First-principles data

According to r2SCAN, MnPtRhTa (Pmmm) has a calculated band gap including spin-orbit coupling of 0.00 eV.

At the r2SCAN level, V7Mo (R-3m) shows an electric field gradient V_zz at Mo of -4.50 ×10²¹ V/m², an EFG asymmetry parameter η at the Mo site of 0.00, a magnitude of e²qQ/h at the Mo site of 2.39 MHz and a highest pure quadrupole resonance frequency of molybdenum of 0.718 MHz.

According to HSE06, N_O–Hᵢ in anatase O₂Ti (I4₁/amd) (remark: the host may rearrange around N_O–H_i(+8); N_O–H_i(+8) may not be converged; the host may rearrange around N_O(+7); N_O(+7) may not be converged) has a binding energy E_b (> 0 is attractive) for Fermi level at the host's own trapped hole's level of -0.44 eV.

At the r²SCAN+rVV10 level, GaI₆Rb₂Sc (R-3) shows a magnitude of e²qQ/h at the Sc site of 1.45 MHz, a highest pure quadrupole resonance frequency of scandium of 0.311 MHz, an electric field gradient V_zz at Ga of 0.65 ×10²¹ V/m², an EFG asymmetry parameter η at the Ga site of 0.00, a magnitude of e²qQ/h at the Ga site of 2.68 MHz and a highest pure quadrupole resonance frequency of gallium of 1.34 MHz.

According to r2SCAN, AgMn₂Se₄ (Fd-3m) has a volume scaling exponent of the magnetic moment of 0.72 and a bulk modulus of 64.9 GPa.

According to r²SCAN with spin–orbit coupling, electrons in BaCu4As2 (R-3m) (remark: The undoped crystal's own electrons and holes change the coefficient by 10 μV/K or more up to 10²¹ per cm³ at 300 K, up to 10²¹ at 600 K and up to 10²¹ at 900 K, and the second set's often at heavier doping and lower temperature too. Those values hang on the overlap, and on giving electrons and holes the same relaxation time. r2SCAN can close a real gap) has a Seebeck coefficient α for a doping density of 1e+18/cm³ at 300 K of -5 uV/K, a Seebeck coefficient α for a doping density of 1e+19/cm³ at 300 K of -5 uV/K and a Seebeck coefficient α for a doping density of 1e+21/cm³ at 300 K of -7 uV/K.

At the r2SCAN level, CeP₂Pt₄ (Pnma) shows a Ce 5d PDOS per atom integrated over occupied states of 2.2, a Ce 5d-band center vs. E_F (occupied states) of -3.69 eV, a Ce 4f PDOS per atom integrated over occupied states of 1.2, a Ce 4f-band center vs. E_F (occupied states) of -0.52 eV, a Pt 5d PDOS per atom integrated over occupied states of 8.8 and a Pt 5d-band center vs. E_F (occupied states) of -3.93 eV.

At the r²SCAN+U level, Co₂La₃O₉Sc (P-3m1) shows an effective hole mass parallel to the ab plane of 4.1 m_e and a m*_h,∥c of 4.8 m_e.

At the r2SCAN level, As₃PbS₆Tl (Fdd2) shows an As 4s PDOS per atom integrated over occupied states of 1.8, a centroid of the occupied As 4s PDOS (E_VBM = 0) of -10.12 eV, an As 4p PDOS per atom integrated over occupied states of 2.7, a S 3p PDOS per atom integrated over occupied states of 4.5 and a centroid of the occupied S 3p PDOS (E_VBM = 0) of -2.30 eV.

According to PET-OMat-S (machine-learned potential), RhTa (P2₁/m) has a bulk modulus of 224 GPa.

At the r2SCAN level, Ga₅Pd₂Sr (Immm) shows a superconducting gap Δ of 0.14 meV, a London magnetic penetration depth of 47 nm, a coherence length ξ of 820 nm, an electronic heat capacity coefficient renormalised by electron-phonon coupling of 7.4 mJ/(K² mol of formula units), a total density of states at E_F (spin up + spin down) of 0.26 per eV per atom and a plasma frequency of 5.2 eV.

At the r2SCAN level, Co₂FeW (P4/mmm) shows a Drude plasma frequency of 4.37 eV, a Fermi-surface rms average of v_F of 5.26 ×10⁵ m/s, a ρλ of 14.5 ×10⁻¹⁶ Ω m², a smallest principal plasma frequency of 4.03 eV, a max. plasma freq. of 4.53 eV and a resistivity × MFP along the best axis of 13.3 ×10⁻¹⁶ Ω m².

At the r²SCAN with spin–orbit coupling level, AlFe₂Si (P4/mmm) shows a m_L(Fe) with spins along the c direction of 0.013 μB and a Fe orbital moment for magnetization along the a axis of 0.014 μB.

According to PBEsol, ScSe(11-20) surface (P-6m2) (film thickness 9.0 Å) has a DOS near E_F (about ±0.2 eV) of 0.869 states/eV per atom.

At the HSEsol level, a two-dimensional crystal of BrI₃Mg₂ (Pm) (2-layer slab) shows a VBM depth below vacuum of 7.01 eV.

According to r²SCAN+rVV10, CuN₃ (I4₁/amd) has an effective hole mass parallel to the ab plane of 1.2 m_e and a m*_h,∥c of 0.56 m_e.

According to r²SCAN+D4, C₂O₄P₄Se₃ (C2/c) (remark: doubtful) has a hole conductivity effective mass (directional harmonic mean) of 1.099 m_e.

At the r2SCAN level, Au₃IK₄ (R-3m) shows an electric field gradient V_zz at I of -0.67 ×10²¹ V/m², an EFG asymmetry parameter η at the I site of 0.00, a magnitude of e²qQ/h at the I site of 11.2 MHz and a highest pure quadrupole resonance frequency of iodine of 3.36 MHz.

At the r²SCAN+rVV10 with HSE06 band edges level, Te_Cd in Cd₂SeTe (I-42d) shows an unpaired electron number in the q = +2 state of 0.00, an unpaired electron number in the q = +1 state of 1, an unpaired electron number in the q = 0 state of 0.00 and an unpaired electron number in the q = -1 state of 1.

At the LDA level, Bi₂S₃ (P31c) (ε_biax = +1.6% in the (0001) plane) (remark: doubtful) shows a hole conductivity effective mass (directional harmonic mean) of 1.326 m_e.

At the r²SCAN+rVV10 with HSE06 band edges level, N on O's site in α-MoO3 (Pnma) (site 4c at 0.23 0.25 0.03, in equilibrium with the phases into which the crystal would decompose) (remark: further charges may be stable) shows a formation energy with the Fermi level at midgap of 4.17 eV.

According to MACE-MPA-0 (machine-learned potential), Pb₄SnTe₅ (R-3m) has a volume of 34.9 Å³/atom.

According to r²SCAN+rVV10, La4GeSbN (Cmcm) has a nitrogen 2p density of states at the Fermi energy per eV per nitrogen atom of 0.072.

According to r²SCAN+rVV10, Cs3Ag2PbBr9 (P-3m1) has an electric field gradient V_zz at Ag of -0.09 ×10²¹ V/m², an EFG asymmetry parameter η at the Ag site of 0.00, an electric field gradient V_zz at Pb of 0.82 ×10²¹ V/m² and an EFG asymmetry parameter η at the Pb site of 0.00.

As measured, unstrained SnS2 (4-layer polytype, P63mc) has a band gap of 2.22 eV (optical absorption). According to HSE06+D3(BJ), 4H-SnS2 (P63mc) (+4.5% biaxial strain in the (0001) plane) has a calculated energy gap of 1.70 eV.

At the r²SCAN+U level, CaNiO₇P₂ (P-1) (300 K) shows a median mean free path Λ of thermal energy carriers of 18 nm, a thermal-conductivity-weighted median phonon group velocity of 3.3 km s⁻¹ and a median lifetime of the phonons responsible for heat conduction of 5.1 ps.

At the r²SCAN+rVV10 level, Cl₅CuRbY (C2/c) shows a distance to the convex hull of 55 meV per atom, a crystal binding energy relative to isolated atoms of 4.06 eV atom⁻¹ and a density of 3.05 g/cm³.

At the HISS level, In₃Rh₂ (P-3m1) (-0.8% uniaxial deformation along [0001]) shows a calculated energy gap of 0.00 eV.

At the r²SCAN with HSE06 band edges level, F on Se's site in ZnAlPSe (R3m) shows a ZPL for capture of a valence-band hole (initial charge state -1) of 1.64 eV, a d_FC (hole capture, initial charge state -1) of 0.60 eV, a mean phonon energy E_ph for capture of a hole by the -1 charge state of 23 meV, a lower bound on the electron–phonon coupling strength (Huang–Rhys S) for hole capture at defect charge -1 of 25.5, a classical barrier for nonradiative hole capture in charge state -1 of 0.46 eV and a luminescence band maximum for radiative capture of a hole by the defect with charge -1 of 1.05 eV.

At the r²SCAN+rVV10 level, Ba₃Si (Cmcm) shows a layer exfoliation energy of 49.3 meV/Å^2 and an exfoliation energy excluding the vdW contribution of 41.0 meV/Å^2.

According to r2SCAN, Mg2Pd5Zn5 (C2/m) has a Pd 4d PDOS per atom integrated over occupied states of 9.6, a Pd 4d-band center vs. E_F (occupied states) of -3.19 eV, a Zn 3d PDOS per atom integrated over occupied states of 10 and a Zn 3d-band center vs. E_F (occupied states) of -7.42 eV.

At the r²SCAN+D3(BJ) level, a neutral Br vacancy (site 3 of 3) in ZrIBr2 (Amm2) (32-atom cell, from the pure elements) shows a formation energy E_f of 4.06 eV.